DFT results

Crystal	Space group	expt.	Theory	Atomic volume [Å³ per atom]
Y2Mn3RuGe4	P-4m2	-	r2SCAN	17.7
InGa2Al3As6	Pmm2	-	r2SCAN	23.7
ZrMn2Be3	P6/mmm	-	r2SCAN	12.6
NbRhAs2	Pnma	-	r2SCAN	16.3
ordered GaSe0.25S0.75	Cm	-	PET-MAD-S 1.6+D3(BJ) (machine-learned potential)	22.2
InMoO6	P2	-	r2SCAN+rVV10	15.2
Pt2In2Ga	Immm	-	r2SCAN	18.7
K3NaVBr6	R-3m	-	r2SCAN+U+rVV10	32.7
Ca2PdIn	Cmmm	-	HISS	25.5
CdHg3Zn3Te7	R3m	-	SG4	31.6
ordered MoOBr3.5Cl0.5	P1	-	r2SCAN+D3(BJ)	25.9
lillianite (Pb3Bi2S6)	-	volume = 25.89 Å³/atom (diffraction)	vdW-DF3-opt2	25.9